Ga2BaGeS6 (P1)
functional: r2SCAN+rVV10
formation energy: -1.13 eV per atom

Al2Bi2Cu2S3Cl8 (P6_3/m), atomically thin sheet, number of layers: 1
functional: vdW-DF-C09
surface ionization energy: 6.38 eV

CdI2-type CoBr2
functional: r2SCAN+rVV10
density: 5.00 g/cm³
energy above competing phases: -182 meV/atom
cohesive energy: 3.28 eV/atom
experimental value: density = 4.909 g/cm³ (hexagonal, 298 K), cohesive energy = 2.99 eV per atom (heats of formation)

SiH2F2 (Fmm2)
functional: r2SCAN+D4
density: 1.75 g/cm³
energy above competing phases: 21 meV/atom

IrCu (P4/mmm)
functional: PET-OMAD-S (machine-learned potential)
elastic constant C44: 99.83 GPa
Poisson's ratio (Hill average): 0.343
longitudinal speed of sound in a polycrystal: 4.562 km/s
transverse speed of sound in a polycrystal: 2.229 km/s
elastic Debye temperature: 318.2 K

CdTe, (001) biaxial strain, ε = +1%
functional: HSE06@PBE
calculated smallest direct gap: 1.354 eV
experimental value: unstrained CdTe (F-43m): band gap = 1.5 eV (bulk)

Cd2SeTe (P3m1)
functional: SevenNet-0 (machine-learned potential)
shear modulus (Hill average): 9.21 GPa
Young's modulus (Hill average): 25.48 GPa
elastic constant C11: 45.98 GPa
elastic constant C12: 30.90 GPa
elastic constant C13: 28.72 GPa
elastic constant C33: 59.21 GPa

γ-TiAl (P4/mmm)
functional: r2SCAN meta-GGA
phonon-limited resistivity at 300 K: 17.1 μΩ cm
experimental value: TiAl (phase not stated): resistivity = 48.5 μΩ cm (fused sample)

β-H2CdO2, (0001) biaxial strain, ε = -0.8%
functional: PET-MAD-S 1.6+D3(BJ) (machine-learned potential)
volume: 9.7 Å³ per atom
experimental value: unstrained H2CdO2 (Cm): volume = 9.85 Å³/atom (diffraction)

HfTaCAs (P-3m1)
functional: DFT (PBEsol)
phonon-limited resistivity at 300 K along the best direction: 14.97 μΩ cm
ratio of the highest to the lowest resistivity by direction: 1.02
phonon-limited resistivity at 77 K by Ziman's formula: 1.87 μΩ cm
rise of the phonon-limited resistivity with temperature at 300 K: 0.41 % per K
Drude lifetime of the electrons at 300 K: 30.6 fs
plasma energy in PBEsol: 3.24 eV

CoLaH6 (R-3m)
functional: HSE06 hybrid DFT
calculated band gap: 3.18 eV

RhMg2H6 (Fm-3m)
functional: r2SCAN meta-GGA
density: 3.67 g/cm³
energy above competing phases: 72 meV/atom
cohesive energy: 2.81 eV/atom
states at Fermi level: 0.22 per eV per atom

Ir3Fe (Pm-3m)
functional: r2SCAN meta-GGA
calculated band gap: 0.00 eV

MnReSc (Imma)
functional: r2SCAN meta-GGA
formation energy: -0.24 eV per atom

Sn3SiC4 (P-43m)
functional: DFT (PBEsol)
hole mass (harmonic mean over directions): 0.499 m_e
shear modulus (Hill average): 101.9 GPa
Young's modulus (Hill average): 250.5 GPa
highest zone-centre vibration of the computed cell: 691.3 cm⁻¹
energy of mixing from SiC and SnC in the F-43m structure: 61.16 meV/atom
Poisson's ratio (Hill average): 0.229

Al4ZnMgO8 (F-43m)
functional: WC
electron effective mass: 0.36 electron masses

SnTi3S8 (P-3m1), atomically thin sheet, number of layers: 1
functional: PBE+D3(BJ)
cleavage energy: 0.45 J/m²

NiFe3O6 (R3)
functional: r2SCAN+U
remark: the magnetic order is undecided
largest atomic moment: 3.89 μB
magnetisation: 0.23 T
size of the spin polarisation at Fermi level: 100 %
lead of parallel spins over the best other order: -141.2 meV per magnetic atom

TaPtTe5 (Cmcm)
functional: r2SCAN+rVV10
calculated band gap: 0.00 eV

fcc Sn
functional: r2SCAN+rVV10
formation energy: 0.19 eV per atom
experimental value: Sn (gray, Fd-3m): formation enthalpy = -2.09 kJ/mol, or -0.02166 eV/atom (298 K)

AlNb2C MAX phase
functional: DFT (PBE)
formation energy: -0.58 eV per atom

BiLuSe3 (P2_1/m)
functional: an optimally tuned hybrid with spin-orbit coupling
calculated band gap: 1.37 eV

KBr2F (Pmc2_1)
functional: r2SCAN meta-GGA
formation energy: -1.44 eV per atom

Ta4MoSb2 (I4/mmm)
functional: r2SCAN meta-GGA
density: 13.63 g/cm³
cohesive energy: 6.04 eV/atom
states at Fermi level: 0.61 per eV per atom